DFT results

Within r2SCAN+rVV10, Rb<sub>2</sub>AgCl<sub>4</sub> (P4/mmm, #123) is found to have a mass density of 3.09 g cm⁻³, a decomposition energy (negative if stable) of 49 meV per atom and a cohesive energy of 3.02 eV/atom. RhTeCl (R3m, #160) was studied in r2SCAN+rVV10, where its average volume per atom equals 23.5 A^3/atom. Ti<sub>2</sub>CH (Fd-3m, #227) was studied in r2SCAN meta-GGA, where its average volume per atom equals 9.9 A^3/atom. As measured, K2ZnCl4 (Pnma) has a volume of 27.97 Å³/atom (diffraction). Within r2SCAN+rVV10, K<sub>2</sub>ZnCl<sub>4</sub> (Pnma, #62) is found to have an average volume per atom of 27.4 A^3/atom.